Calculations on P3<sub>2</sub>21 SiO<sub>2</sub> (10-10)/P4/mmm Ca<sub>3</sub>BN<sub>3</sub> (110) with r²SCAN+rVV10 yield a shortest distance across of 1.51 Å.
With r²SCAN+rVV10, we obtain for C12H9F6N4P (P21) an energy above hull of 252 meV/atom, a cohesive energy of 5.01 eV/atom and a density of 1.73 g/cm³.
Calculations on V6O13 (C2) with HSE06 hybrid DFT yield a volume of 11 Å³/atom. When V6O13 (Pc) is measured, the volume is 11.54 Å³/atom (95 K, diffraction).
Calculations on the o-ZrRuP (210) surface (P-terminated, with Zr beneath) with r2SCAN meta-GGA yield a surface energy of 1.9 J/m2.
With HSE06 hybrid DFT, we obtain for TiP<sub>2</sub>S<sub>6</sub> (Fdd2) a computed band gap of 2.4 eV.
Calculations on Sn<sub>2</sub>GeSi (R-3m) (+2.4% isotropic strain within the (11-20) plane) with r2SCAN meta-GGA yield a density of states within about 0.2 eV of the Fermi level of 0.121 states/eV per atom and a mean in-plane stress, positive in tension of 2.620 GPa.
Calculations on BaZrTi2O7 (C2) with MACE-MPA-0+D3(BJ) (machine-learned potential) yield a bulk modulus of 94 GPa.
Calculations on LaSbO (P21/m) with r2SCAN meta-GGA yield a density of 6.42 g/cm³, an energy above competing phases of 6 meV/atom, a cohesive energy of 5.58 eV/atom and a states at Fermi level of 0.02 per eV per atom.